| formula | symmetry | system | theory | remark | result | experimental value |
|---|---|---|---|---|---|---|
| Hg₃MgSSe₃ | Pm | - | SOGGA11 | - | atomic volume 30.4 Å^3/atom | - |
| C₂₆H₁₆N₈O₂ | P-1 | - | r2SCAN+rVV10 | - | oxygen electric field gradient (V_zz) 14.6 ×10²¹ V/m²; η_Q(O) 0.52; absolute value of the nuclear quadrupole coupling constant of oxygen 9.02 MHz; highest O NQR frequency 2.58 MHz | - |
| CuInNpSe₃ | Cmcm | - | r2SCAN+rVV10 | - | absolute value of the nuclear quadrupole coupling constant of indium 30.1 MHz; highest In NQR frequency 4.88 MHz | - |
| CaAg₄P₂ | R-3m | - | r²SCAN | - | minimum optical phonon frequency ω_min at the Γ point (imaginary modes negative) 48.40 cm⁻¹ | - |
| BaAu2SnS4 | C2221 | - | r2SCAN+rVV10 | - | elastic stiffness constant C44 11.6 GPa; elastic stiffness constant C55 22.8 GPa; elastic stiffness constant C66 17.1 GPa | - |
| α-CO | P2₁3 | - | rev-vdW-DF2 | - | calculated E_gap 5.82 eV | - |
| I-42m Cu2CdGeTe4(001) on R-3m LaCuO2(01-12) | - | - | r2SCAN+rVV10 with HSE06 band edges | - | VBO (Cu₂CdGeTe₄ relative to LaCuO₂) 1.60 eV; CBO (Cu₂CdGeTe₄ relative to LaCuO₂) -1.69 eV | - |
| MgHg₂S₃ | Cc | - | M06-HF | - | calculated E_gap 6.17 eV | - |
| Rh₂MnSb | I4/mmm | - | GGA-PBEsol | - | current-weighted MFP at 300 K 14 nm; current spin polarization (majority spin positive) 71 % | - |
| V₄GeSiN₂ | P-6m2 | - | r²SCAN | - | nitrogen electric field gradient (V_zz) 0.18 ×10²¹ V/m²; η_Q(N) 0.00; absolute value of the nuclear quadrupole coupling constant of nitrogen 0.091 MHz; highest N NQR frequency 0.068 MHz | - |
| Sr4Bi2N | I4/mmm | - | r2SCAN+rVV10 | - | reflectance at a wavelength of 450 nm 28 %; reflectance at a wavelength of 550 nm 21 %; reflectance at a wavelength of 633 nm 16 %; reflectance at a wavelength of 650 nm 14 % | - |
| Cs₂NpPu₂S₆ | C2/m | - | r2SCAN+rVV10 | - | cesium electric field gradient (V_zz) -12.4 ×10²¹ V/m²; η_Q(Cs) 0.06; absolute value of the nuclear quadrupole coupling constant of cesium 1.03 MHz; highest Cs NQR frequency 0.220 MHz | - |
| LaAgAuIn | F-43m | - | r²SCAN | - | ΔE_f -0.59 eV/atom | - |
| Ag3SbS3 | P21/c | - | r2SCAN + spin-orbit coupling | - | undoped conductivity σ divided by scattering time τ at 900 K 0.00031 ×10¹⁸ per Ω m s | - |
| Ga₃AlN₃P | P3m1 | - | GGA-PBEsol | - | compression modulus 146 GPa | - |
| Sr₂(NO₃)(OH)₃ | P-62m | - | r²SCAN | - | atomic volume 11.2 Å^3/atom | volume = 11.20 Å³/atom (293 K, diffraction) |
| MgRhIrGe | F-43m | - | r²SCAN | - | calculated fundamental gap including spin–orbit effects 0.00 eV | - |
| Co₇As₄ | Amm2 | - | r²SCAN | - | Co–As nearest-neighbor distance 2.24 Å | - |
| RbNaScF₅ | C2/c | - | r²SCAN | - | ΔE_f -3.65 eV/atom | - |
| Y₂C electride | R-3m | ε_biax = +0.75% in the (10-10) plane | SCAN | - | DOS within ~0.2 eV of E_F 0.778 states/eV per atom; mean Fermi velocity ⟨v_F⟩ 2.256 10⁵ m/s | - |
| CuF₂ | Pbca | - | r²SCAN | - | Cu–F nearest-neighbor distance 1.90 Å | - |
| LaMoBO₆ | P2₁ | - | r²SCAN | - | compression modulus 101 GPa | - |
| NaCaPS₄ | P2₁/m | - | r²SCAN | - | m_e* (DOS) 1.1 m0; conduction-band effective DOS at 300 K 2.7e+19 per cm³; energy distance from the lowest conduction band to the next 0.26 eV; m_h* 1.4 m0; density-of-states mass m_d* for holes 2.5 m0; VB effective density of states at 300 K 9.8e+19 per cm³ | - |
| Tl₂CuVSe₄ | C2 | (10-1) surface | r2SCAN+rVV10 | - | surface energy γ 0.27 J m⁻² | - |
| MgGa₂SiN₄ | I-42m | ε_biax = +1.5% in the (001) plane | GGA-PBEsol | without LO-TO splitting | ω_max(Γ) 789 cm⁻¹ | - |
| Ca5As4P4 | C2/m | at 600 K | r²SCAN | - | frequency below which phonons contribute 50% of κ_L in 100 nm grains 87 cm⁻¹; frequency below which phonons contribute 90% of κ_L in 100 nm grains 159 cm⁻¹ | - |
| RbErO₂ | R-3m | free holes | HSE | - | thermopower S with 1e+18 carriers/cm³ at 900 K 885 uV/K; thermopower S with 1e+19 carriers/cm³ at 900 K 687 uV/K; thermopower S with 1e+20 carriers/cm³ at 900 K 489 uV/K; thermopower S with 1e+21 carriers/cm³ at 900 K 292 uV/K | - |
| BaZn₂(BO₃)₂ | P2₁2₁2₁ | at a temperature of 300 K | r²SCAN | - | frequency below which phonons contribute 50% of κ_L in 100 nm grains 43 cm⁻¹; frequency below which phonons contribute 90% of κ_L in 100 nm grains 138 cm⁻¹ | - |
| Cr₂NiIr₉ | P4/mmm | - | r²SCAN | - | atomic volume 13.7 Å^3/atom | - |
| cubic KBr(100)/cubic MgSe₂(100) junction | - | - | r2SCAN+rVV10 | - | ideal work of separation (W_sep) 0.348 J m⁻²; shortest distance across the interface 3.18 Å; dipole-induced potential shift at the interface -1.31 eV | - |
| CsPb₂InCl₈ | P-1 | - | r2SCAN+rVV10 | - | E_hull 46 meV atom⁻¹; E_coh 3.28 eV/atom; calculated density 4.59 g/cm^3; energy of formation including the spin-orbit interaction -1.552 eV/atom | - |
| Rb₂PuS₃ | C2/m | - | r2SCAN+rVV10 shifted to the HSE06 gap | - | calculated absorption onset relative to the band gap 0.13 eV; photon energy at which the direct absorption coefficient reaches 10 μm⁻¹ 1.90 eV; α at 589 nm (direct transitions only) 10 per μm; limiting efficiency of a 0.5-micrometre-thick solar cell based on the direct absorption spectrum 25.7 % | - |